{"formula": "rock-salt InP", "sg": "Fm-3m", "xc": "r²SCAN-L", "cell volume per atom [A^3/atom]": 20.9, "observed": "InP (F-43m): volume = 25.27 Å³/atom (diffraction)"}
{"formula": "tetragonal KLaCl4", "sg": "P4/mmm", "xc": "LDA+SOC", "incompressibility [GPa]": 36}
{"formula": "rhombohedral Ba2La2ZnW2O12", "sg": "R-3", "case": "at a temperature of 300 K", "xc": "r2SCAN", "cubic anharmonicity of the forces at classical thermal amplitudes as a percentage of the harmonic term": 15, "100 × τ_4ph⁻¹/τ_total⁻¹ for heat-carrying modes": 7, "percent of lattice heat conduction due to interband phonon tunneling": 21}
{"formula": "diopside-type CaMgGe2O6", "case": "p-type carriers", "xc": "r²SCAN+SOC", "S at carrier concentration 1e+18 cm⁻³ and T = 600 K [μV/K]": 748, "S at carrier concentration 1e+19 cm⁻³ and T = 600 K [μV/K]": 550, "S at carrier concentration 1e+20 cm⁻³ and T = 600 K [μV/K]": 352, "S at carrier concentration 1e+21 cm⁻³ and T = 600 K [μV/K]": 159}
{"formula": "monoclinic BaSrMgSi2O7", "sg": "P2_1", "case": "Al-on-Si substitution (Al_Si), 2a position (0.46, 0.2, 0.88), optimal growth conditions for forming this defect", "xc": "r²SCAN with HSE06 band edges", "formation energy (charge +2, Fermi level at VBM) [eV]": 1.28, "formation energy (charge 0, Fermi level at VBM) [eV]": 1.81, "formation energy (charge -1, Fermi level at VBM) [eV]": 3.81}
{"formula": "Cr3Pd7", "sg": "C2/m", "xc": "r2SCAN", "magnetization M [Bohr magnetons per atom]": 0.00}
{"formula": "trigonal Na2ThP2", "sg": "P-3m1", "xc": "MACE-MPA-0 (machine-learned potential)", "elastic tensor component C44 [GPa]": 30.68, "Poisson's ratio (Voigt–Reuss–Hill average)": 0.255, "polycrystalline longitudinal sound velocity [km/s]": 4.229, "polycrystalline shear wave velocity [km/s]": 2.425, "elastic Debye temperature θ_D [K]": 275.0}
{"formula": "hexagonal Zr3Pd2CuZn3", "sg": "P-62m", "xc": "r2SCAN", "volume-specific absorption cross-section σ_abs/V of a small sphere in H₂O (400–700 nm) [μm²/μm³]": 16, "volume-specific absorption cross-section σ_abs/V of a small sphere in H₂O (700–1350 nm) [μm²/μm³]": 4.4}
{"formula": "orthorhombic Fe5NiAl6", "sg": "Cmmm", "xc": "r²SCAN+SOC", "κ (magnetic hardness)": 1.79, "theoretical limit of the magnetic energy product (BH)_max [kJ/m³]": 10, "total spin magnetisation (μ₀M_spin) [T]": 0.23}
{"formula": "trigonal NaGeSb", "sg": "P3m1", "xc": "WC", "frequency of the lowest Γ-point optical mode (negative values denote imaginary frequencies) [cm^-1]": 100.0}
{"formula": "ErSCl", "sg": "Pmmn", "xc": "HSE06", "remark": "4f levels left out", "calculated electronic band gap [eV]": 3.86}
{"formula": "orthorhombic CsPb2F7", "sg": "Cmmm", "xc": "r2SCAN", "occupation n_5p per Cs atom": 6.0, "occupied Cs 5p band centre relative to E_F [eV]": -6.64, "occupation n_6s per Pb atom": 1.4, "occupied Pb 6s band centre relative to E_F [eV]": -5.97, "occupation n_6p per Pb atom": 0.7, "occupied Pb 6p band centre relative to E_F [eV]": -4.99}
{"formula": "Ba3Mn2RuO9", "sg": "R3m", "xc": "r²SCAN+U", "m_n* parallel to the (001) plane [m_0]": 15, "m_e* along c [m_0]": 32}
{"formula": "C7H8KNO3", "sg": "P21/c", "xc": "r²SCAN+rVV10", "conduction-band effective mass [m_0]": 31.00}
{"formula": "tetragonal ScAg2Zn", "sg": "P4mm", "case": "neutral Sc vacancy (V_Sc), 32-atom supercell", "xc": "HSE06", "electronic density of states near the Fermi level (within about 0.4 eV) [states/eV per atom]": 0.430}
{"formula": "orthorhombic Ba6Sr2Ir", "sg": "Immm", "xc": "r2SCAN", "unscreened plasma frequency [eV]": 1.95, "v_F,rms [×10⁵ m/s]": 3.30, "smallest principal plasma frequency [eV]": 1.85, "maximum plasma frequency [eV]": 2.08}
{"formula": "Sc4Co2Au", "sg": "R-3m", "xc": "PET-OMat-S (machine-learned potential)", "frequency of the lowest Γ-point optical mode (negative values denote imaginary frequencies) [cm^-1]": 102.0}
{"formula": "tetragonal La2TiPd9", "sg": "P4/mmm", "xc": "r2SCAN", "cell volume per atom [A^3/atom]": 17.2}
{"formula": "tetragonal Sc2HfCo5B2", "sg": "P4/mbm", "xc": "r2SCAN", "avg. Bader charge (Sc) [e]": 1.58, "avg. Bader charge (Hf) [e]": 1.32, "avg. Bader charge (Co) [e]": -0.66, "avg. Bader charge (B) [e]": -0.58}
{"formula": "cubic Ni2GeS4", "sg": "Fd-3m", "xc": "r2SCAN", "cell volume per atom [A^3/atom]": 16.7}
{"formula": "orthorhombic Cs2Se", "sg": "Pnma", "xc": "r²SCAN+rVV10", "avg. on-site spring constant k of Cs [N/m]": 27, "avg. on-site spring constant k of Se [N/m]": 39}
{"formula": "orthorhombic CsWSbO6", "sg": "Ima2", "xc": "r²SCAN shifted to the HSE06 gap", "refractive index for 589 nm light polarised parallel to the a-axis": 2.03, "refractive index n_b at 589 nm": 2.07, "refractive index n in the crystallographic c direction at λ = 589 nm": 2.03}
{"formula": "cubic Pd3TlH", "sg": "Pm-3m", "xc": "r2SCAN", "mean α_L (100 K) [10⁻⁶/K]": 15.9, "mean α_L (200 K) [10⁻⁶/K]": 22.0, "mean α_L (300 K) [10⁻⁶/K]": 25.0, "mean α_L (400 K) [10⁻⁶/K]": 26.0, "mean α_L (500 K) [10⁻⁶/K]": 26.0, "mean α_L (700 K) [10⁻⁶/K]": 27.0}
{"formula": "Co2TeO3", "sg": "C2/c", "xc": "r²SCAN+U", "shear modulus [GPa]": 19.7, "Young's modulus [GPa]": 52.2, "lateral contraction ratio ν": 0.32, "density ρ [g/cm^3]": 5.79, "incompressibility K [GPa]": 23.1, "universal anisotropy factor A_U": 18}